First-principles data

Al₀.₆₃Hf₀.₁₅Zr₀.₁₅Y₀.₀₇O₀.₈₂N₀.₅₅ glass; r2SCAN+rVV10 (remark: a learned potential made the glass; this method failed its lab check; its conductivities tend to be low); κ_AF(300 K) 0.965 W m-1 K-1; thermal diffusivity (300 K) 0.409 mm²/s
Bi₄GeS₇ (Cm, monoclinic), conduction-band electrons; r2SCAN+SOC (remark: The undoped crystal's own electrons and holes change the coefficient by 10 μV/K or more up to 10¹⁹ per cm³ at 600 K and up to 10¹⁹ at 900 K, and the second set's often at heavier doping and lower temperature too. Those values hang on the gap, and on giving electrons and holes the same relaxation time. r2SCAN usually makes a gap too narrow. HSE06 gives these bands a gap of 0.56 eV); Seebeck coefficient S at T = 600 K and doping concentration 1e+18 cm⁻³ -204 uV/K; Seebeck coefficient S at T = 600 K and doping concentration 1e+19 cm⁻³ -228 uV/K; Seebeck coefficient S at T = 600 K and doping concentration 1e+20 cm⁻³ -90 uV/K
LiS₃ThTl (Cmcm, orthorhombic); r2SCAN+rVV10; computed E_g 2.73 eV
Fr2CuMnCl6 (I4/mmm); r2SCAN+U+rVV10; density of states effective mass for electrons 2.9 mₑ; effective DOS N_c (T = 300 K) 1.3e+20 cm⁻³; energy offset of the next same-spin conduction band 3.70 eV; exchange splitting between the conduction band minima of the two spin channels 3.00 eV; effective mass (holes) 0.96 mₑ; hole DOS mass m_dh 1.6 mₑ
Au₅CuIn₂ (Pmm2, orthorhombic); GGA-PBEsol; formation energy from the elements -0.12 eV atom⁻¹
O₄ScTa (Pnc2, orthorhombic), nitrogen dopant on an oxygen site, Wyckoff site 4c, atomic coordinates 0.34, 0.74, 0.56; r2SCAN with HSE06 band edges (remark: further charges may be stable); (2+/3+) charge transition level above the VBM 1.18 eV; (2+/3+) charge transition level below the CBM 4.06 eV
BaIn₂ (Imma, orthorhombic); r²SCAN; frequency of the lowest Γ-point optical mode (negative values denote imaginary frequencies) 61.52 1/cm
mullite-type Al₂Bi₂Fe₂O₉; r2SCAN+U; density of states effective mass for electrons 26 mₑ; effective DOS N_c (T = 300 K) 3.3e+21 cm⁻³; energy offset of the next same-spin conduction band 0.00 eV; effective mass (holes) 3.2 mₑ; hole DOS mass m_dh 5.3 mₑ; N_V (300 K) 3e+20 cm⁻³
GeMgP₂ (I4̄2d, tetragonal), lithium dopant on a magnesium site, growth conditions giving the lowest defect formation energy; r2SCAN with HSE06 band edges (remark: further charges may be stable); ΔE_f(q = +2) with the Fermi energy at the VBM 2.41 eV; ΔE_f(q = +1) with the Fermi energy at the VBM 1.96 eV; ΔE_f(q = 0) with the Fermi energy at the VBM 1.65 eV; ΔE_f(q = -1) with the Fermi energy at the VBM 1.77 eV
Al₈CaMn₄ (I4/mmm, tetragonal), nickel dopant on a manganese site, 12.5% Ni doping; r2SCAN+rVV10; N(E) within ~0.4 eV of E_F 0.475 states/eV per atom; DOS spin polarization near E_F -37.05 %; net spin magnetic moment per cell 19.9 μB; highest spin magnetic moment among all atomic sites 3.102 μB
Ti4GaSi7 (I-4m2); r²SCAN; volume per atom 14.4 Å^3/atom
ErSi (Cmcm, orthorhombic); optB88-vdW; formation energy from the elements -0.80 eV atom⁻¹
AlGa₂P₃ (F222, orthorhombic); r2SCAN-L; N(E) within ~0.2 eV of E_F 0.323 states/eV per atom
Lu₂O₅Zr(001) slab (P1̄, triclinic); r²SCAN; surface energy per unit area 1.21 J m⁻²
CdGaSbTe (R3m, rhombohedral); AMSET without the carriers' screening of phonons (r2SCAN's bands fitted to HSE06's, with spin-orbit coupling); AMSET hole drift mobility at T = 600 K 125 cm²/(V s); peak thermoelectric power factor (PF) for holes calculated with AMSET at 600 K 22.3 μW/(cm K²); Seebeck coefficient calculated with AMSET at 600 K and a hole concentration of 10¹⁹ cm⁻³ 296 uV/K; ZT_max (p-type, T = 600 K, κ_ph assumed) 0.67; hole drift mobility along the second-best axis at T = 600 K from AMSET 160 cm²/(V s); intrinsic hole–polar-phonon scattering rate at 600 K 36.2 per ps
As₃La₆P₂S (C2/m, monoclinic); r2SCAN+rVV10; V_zz(P) -0.28 ×10²¹ V/m²; electric field gradient asymmetry η at the phosphorus nucleus 0.92; V_zz(S) 0.59 ×10²¹ V/m²; electric field gradient asymmetry η at the sulfur nucleus 0.65; S quadrupolar coupling magnitude 0.989 MHz; highest nuclear quadrupole resonance frequency of sulfur 0.529 MHz
Ag₂MnS₃ (Cc, monoclinic); r²SCAN; mean Bader effective charge Q_B of Ag 0.50 e; mean Bader effective charge Q_B of Mn 1.25 e; mean Bader effective charge Q_B of S -0.75 e
Hf₂La₂O₅S₂ (I4/mmm, tetragonal); HSE; computed E_g 3.28 eV
B2 ScZn; r²SCAN; formation energy from the elements -0.41 eV atom⁻¹ [experiment: formation enthalpy -83 kJ/mol (298 K, high-temperature direct synthesis calorimetry)]
CaGeO₅Ti (C2/c, monoclinic); HSE; high-frequency dielectric constant ε_∞ 3.99; refr. index 2.00; birefringence Δn 0.171; below-bandgap Fresnel reflectance 0.111; electronic polarizability 11.5 Å³ per formula unit
Er₂Ge₅Ru₃ (Ibam, orthorhombic); r²SCAN; interband imaginary permittivity ε″ at 3 eV 16; interband imaginary permittivity ε″ at 5 eV 12
rutile-type IrO₂, -1% axial strain in the [110] direction; GGA-PBEsol; volume per atom 10.4 Å^3/atom [experiment: unstrained IrO2 (P42/mnm): volume 10.68 Å³/atom (diffraction)]
Rb3Ga2As2 (Immm), wavelength: 1550, thickness: 10; r2SCAN, for the best-conducting or the mean polarisation; ħω_p of the lowest plasmon (most conductive polarisation or polarisation average) 0.79 eV; photon energy at which the interband ε_2 reaches 1 for the best-conducting or the mean polarization 1.84 eV
Sb2Te2S (R-3m), at 300 K; r2SCAN+rVV10; lattice heat conductivity 1.6 W m-1 K-1; lattice contribution to thermal conductivity in the isotopically pure limit 1.6 W m-1 K-1; κ_L at 100 nm grain size 1.3 W m-1 K-1; phonon thermal diffusivity 1.2 mm²/s; constant-volume heat capacity 1.35 MJ/(m³ K); C_v-weighted anharmonic phonon linewidth as % of frequency 5.1
Co₂Si₆Ti (P3̄m1, trigonal), -2% (112̄0) biaxial strain; TM; N(E) within ~0.2 eV of E_F 0.355 states/eV per atom
Mn₃N (P6₃22, hexagonal), double counting: fixed, bands: r2scan, kelvin: 600; r2SCAN+DMFT at 600 K with a fixed double counting; relative change in resistivity for a tenfold reduction in the assumed scattering rate 1 %
AgPd₂Pt (R3̄m, rhombohedral); r²SCAN; mean interband ε″ (800–2500 nm) 41
Ag₂O₅Si₂ (Pbcn, orthorhombic); r²SCAN; average atomic basin volume of silver from Bader analysis 18.8 Å³; average atomic basin volume of silicon from Bader analysis 2.8 Å³; average atomic basin volume of oxygen from Bader analysis 16.3 Å³
Al₃TaTi₂ (Cmmm, orthorhombic); HSE; computed E_g 0.00 eV
Mg₅Si (P4/nmm, tetragonal); r²SCAN; density ρ 1.88 g/cm3; decomposition energy ΔE_d (compound minus competing phases) 38 meV per atom; cohesive energy per atom 2.27 eV atom⁻¹; DOS at the Fermi level 0.24 per eV per atom
Hf₃O₈Si (P4̄3m, cubic); r²SCAN; volume per atom 10.4 Å^3/atom
F₆HfIn₂(0001) slab (P3̄m1, trigonal), outermost layer In, subsurface 3 F, from the bulk band edges; r2SCAN+rVV10; surface ionization energy 4.23 eV